| Crystal | Space group | experimental value | Method | Formation energy per atom [eV per atom] |
|---|---|---|---|---|
| NaCd₄P₃ | R-3m | - | r2SCAN | -0.27 |
| CaTi₄Se₈ | R-3m | - | r2SCAN | -1.47 |
| Fe₃GaO₆ | P2₁/c | - | r2SCAN+U | -1.81 |
| FeMo₃S₄ | P-1 | - | r2SCAN | -0.71 |
| Y2MgAu3Ga4 | P-4m2 | - | r2SCAN | -0.66 |
| OsAl2 | I4/mmm | - | PET-OMATPES (a learned potential that was trained on r2SCAN), at its own relaxed structure and not DFT's | -0.67 |
| TaAuAl | P4/nmm | - | r2SCAN+SOC | -0.27 |
| La₂Cu₇Ga₃ | P2/m | - | r2SCAN | -0.34 |
| HgO | R3m | HgO (Pnma): formation enthalpy = -91 kJ/mol (298 K, Kubaschewski thermochemical tables) | r2SCAN | -0.24 |
| CuHg₂GaTe₄ | I-42m | - | r2SCAN+rVV10 | -0.23 |
| CoSn₂O₆ | P2 | - | r2SCAN+U+rVV10 | -1.58 |
| La₄NiPd₃ | Pmm2 | - | r2SCAN | -0.69 |
| FrAs4O6Br | P6/mmm | - | r2SCAN+rVV10 | -1.45 |
| CeHfO4 | C2/c | - | r2SCAN | -3.70 |
| cryolite (Na₃AlF₆) | - | formation enthalpy = -3318 kJ/mol (cryolite, 298 K) | r2SCAN | -3.40 |
| ZnB₁₂O₁₄(OH)₁₀ | P2₁/c | - | HSE06 | -2.03 |